First-principles data

Q: What does MACE-MPA-0 (machine-learned potential) give for La₆Al₂O [Fm3̄m, cubic]?
A: The volume is 28 Å³/atom.

Q: What does r²SCAN+U give for Ca₂CeVO₆ [P2₁/c, monoclinic]?
A: The volume is 13 Å³/atom.

Task: estimate the DFT (r2SCAN) result for RbCuAm₂S₄ [Cmcm, orthorhombic].
Answer: volume 24 Å³/atom

Task: estimate the optB86b-vdW result for TaZrS₃Te [P3m1, trigonal].
Answer: volume 23 Å³/atom

Task: estimate the r²SCAN+U+rVV10 result for Rb₂FeSnBr₆ [Immm, orthorhombic].
Answer: volume 33 Å³/atom

Task: estimate the r²SCAN+rVV10 result for Cr2S2ICl [Pmm2].
Answer: volume 23 Å³/atom

Task: estimate the r²SCAN+D3(BJ) result for C₂H₁₀BN [P2₁/c, monoclinic] (3 GPa).
Answer: volume 7 Å³/atom

Task: estimate the DFT (r2SCAN) result for Mn2B [P-1].
Answer: volume 11 Å³/atom
In the lab, Mn2B (I4/mcm) shows a volume of 9.29 Å³/atom (diffraction).

Task: estimate the DFT (r2SCAN) result for ordered Ni₃Ga₁.₅Al₀.₅ [P2₁/m, monoclinic].
Answer: volume 12 Å³/atom

Task: estimate the DFT (r2SCAN) result for Mn₃RuIr₂Si₃ [Amm2, orthorhombic].
Answer: volume 14 Å³/atom

Q: What does optB88-vdW give for RbAg₂CuS₂ [I4/mmm, tetragonal]?
A: The volume is 25 Å³/atom.

Q: What does DFT (r2SCAN) give for ZrGe₂O₆ [P4₂/mnm, tetragonal]?
A: The volume is 10 Å³/atom.

Task: estimate the hybrid DFT (HSE06) result for ZrTiAg [I4mm].
Answer: volume 19 Å³/atom

Task: estimate the TM result for beryllium telluride [P4₂/mnm, tetragonal].
Answer: volume 23 Å³/atom

Q: What does r²SCAN+rVV10 give for ZnInAsTe [R3m, rhombohedral]?
A: The volume is 28 Å³/atom.

Task: estimate the r²SCAN-L result for V2Os [P-3m1].
Answer: volume 13 Å³/atom

Q: What does DFT (r2SCAN) give for Sr₂Pd₃Zn₄Al [P4̄m2, tetragonal]?
A: The volume is 20 Å³/atom.

Q: What does DFT (PBEsol) give for Ti₃C [P6̄m2, hexagonal]?
A: The volume is 14 Å³/atom.

Task: estimate the DFT (r2SCAN) result for NbSi [Cmmm, orthorhombic].
Answer: volume 16 Å³/atom

Q: What does DFT (r2SCAN) give for Zr₂AuIn₂ [P4̄m2, tetragonal]?
A: The volume is 23 Å³/atom.

Task: estimate the hybrid DFT (HSE06) result for AlNbO4 [P21212].
Answer: volume 10 Å³/atom

Q: What does DFT (r2SCAN) give for Rb₂Mg(TeO₃)₂ [R3̄m, rhombohedral]?
A: The volume is 18 Å³/atom.

Task: estimate the DFT (r2SCAN) result for BaGe2P2 [P42mc].
Answer: volume 25 Å³/atom
As measured, it has a volume of 24.66 Å³/atom (diffraction).

Task: estimate the hybrid DFT (HSE06) result for CoNiAl [P3m1, trigonal] (remark: doubtful: the cell isn't fully relaxed).
Answer: volume 13 Å³/atom

Q: What does PET-MAD-S 1.6 (machine-learned potential) give for ordered InTe₀.₂₅S₀.₇₅ [Pm, monoclinic]?
A: The volume is 27 Å³/atom.

Q: What does PET-OMat-S (machine-learned potential) give for ScZr₄In [Cmmm, orthorhombic]?
A: The volume is 23 Å³/atom.

Task: estimate the hybrid DFT (HSE06) result for Mo2RuIr5Al4 [I4/mmm] (-0.8% uniaxial strain along [100]).
Answer: volume 14 Å³/atom

Q: What does DFT (r2SCAN) give for trichromium silicide [Pm3̄n, cubic]?
A: The volume is 11 Å³/atom.
In the lab, it shows a volume of 11.81 Å³/atom (diffraction).

Q: What does B3LYP give for sodium sulphite [P3̄, trigonal]?
A: The volume is 14 Å³/atom.
Measurements on Na2SO3 (P-3) find a volume of 13.10 Å³/atom (diffraction).

Task: estimate the r²SCAN+rVV10 result for CdAlSbS [R3m, rhombohedral].
Answer: volume 27 Å³/atom

Task: estimate the DFT (r2SCAN) result for CmZr₂F₁₂ [C2/m, monoclinic].
Answer: volume 13 Å³/atom

Task: estimate the SCAN result for ordered Al₀.₅Ga₀.₅N [P3m1, trigonal] (uniaxial strain ∥ [0001]: -1.2%).
Answer: volume 11 Å³/atom